Calculated properties

Crystal; Space group; System; Method; Remark; Result; expt.
Mg2PtAl3; No. 194; -; r2SCAN; -; "small-sphere absorption in water over the 400–700 nm range 11 μm²/μm³; small-sphere absorption in water over the 700–1350 nm range 4.8 μm²/μm³"; -
Ba2MgPd2Al; No. 72; -; r2SCAN+rVV10; -; cell volume per atom 27.6 Å^3/atom; -
ScAuZn; No. 187; -; r2SCAN; -; "Sc-site V_zz -0.91 ×10²¹ V/m²; (V_xx − V_yy)/V_zz at the Sc site 0.00; Sc NQCC (absolute value) 4.83 MHz; highest NQR transition frequency for Sc 1.03 MHz; Zn-site V_zz 11.5 ×10²¹ V/m²; (V_xx − V_yy)/V_zz at the Zn site 0.00"; -
TaVO5; No. 85; -; r2SCAN; -; cell volume per atom 13.0 Å^3/atom; TaVO5 (Pnma): volume 16.19 Å³/atom (diffraction)
Ni6Cu2Ga; P42/mnm; -; r2SCAN; -; cell volume per atom 10.9 Å^3/atom; -
Sc3Ag4Zn2; No. 66; -; r2SCAN+rVV10; -; cell volume per atom 18.1 Å^3/atom; -
Zn0.875Mg0.125S0.25Te0.75/Zn0.6875Mg0.3125S0.5Te0.5 heterojunction (substrate: InP(001)); -; -; HSE06+SOC; -; "CBO (second layer − the first layer) 0.047 eV; VBO (first layer − the second layer) 0.403 eV; calculated band gap E_g of the first layer 1.919 eV; calculated band gap E_g of the second layer 2.369 eV"; -
MgHf2O5; No. 63; -; r2SCAN; -; "ε_∞ 3.56; ε_ion 8.14; refractive index n 1.89; Δn 0.063; normal-incidence reflectivity from ε_∞ 0.094; electronic polarizability α_e 11.6 Å³ per formula unit"; -
Mo3PdPtN; No. 198; -; r2SCAN; -; "ε_2 at 3 eV excluding the intraband (Drude) term 25; ε_2 at 5 eV excluding the intraband (Drude) term 10"; -
Rb3Sc3USe8; No. 166; -; r2SCAN+rVV10; -; "distance to the convex hull 4 meV per atom; cohesive energy (E_coh) 4.65 eV/atom; density ρ 4.75 g cm⁻³; formation energy with SOC -1.805 eV/atom"; -
RbKSnO3; No. 15; -; r2SCAN shifted to the HSE06 gap; -; "n(0) 1.71; ε_∞ 2.94; optical constant n at 589 nm 1.74; birefringence Δn at long wavelengths 0.056; optical anisotropy Δn (589 nm) 0.061; V-number 31"; -
KNaSO4; P3m1; -; r2SCAN; -; "conduction-band density-of-states effective mass 0.56 m_e; effective conduction band density of states (300 K) 1e+19 cm⁻³; ΔE to next CB 2.68 eV; hole eff. mass 7.0 m_e; hole DOS mass m_dh 21 m_e; N_v at 300 K 2.4e+21 cm⁻³"; -
Sr3CaMnO6; R-3c; at 600 K; r2SCAN+U; -; "median mean free path (MFP) of heat-conducting phonons 14 nm; median phonon group velocity (heat-carrying modes) 3.4 km/s; median lifetime of heat-carrying phonons 3.3 ps"; -
PtNi2Cu3; No. 187; -; r2SCAN; -; cell volume per atom 12.0 Å^3/atom; -
Mg6Cu16Si7; No. 225; -; HSE06; -; calculated band gap 0.00 eV; -
YInGaN3; No. 4; -; r2SCAN+SOC; doubtful: it includes the strain energy of another functional's geometry; formation energy per atom -0.80 eV/atom; -